Computed values

r2SCAN+rVV10 predicts that triclinic Ag11Cd6HfSn5MoTe12Se12 (No. 1) has a V/N of 30 Å^3/atom.
r2SCAN gives tetragonal Zr5Ge2Si (No. 140) a V/N of 19 Å^3/atom.
r2SCAN+U gives trigonal LiCaCrF6 (No. 163) a V/N of 12 Å^3/atom.
HSE06+D3 gives C6H6I2N2O (P-1) a V/N of 14 Å^3/atom. Experiment gives it a volume of 13.46 Å³/atom (293 K, diffraction).
TPSS predicts that hexagonal Co3Fe (No. 194) has a V/N of 11 Å^3/atom.
r2SCAN gives tetragonal bismuth oxyselenide (No. 139) a V/N of 19 Å^3/atom. As measured, it has a volume of 18.49 Å³/atom (diffraction).
PET-OMAD-S (machine-learned potential) gives monoclinic LaYSc2Au4Si4 (No. 12) a V/N of 19 Å^3/atom.
PBEsol gives tetragonal Ca2MnMoO6 (No. 87) (remark: doubtful) a V/N of 11 Å^3/atom.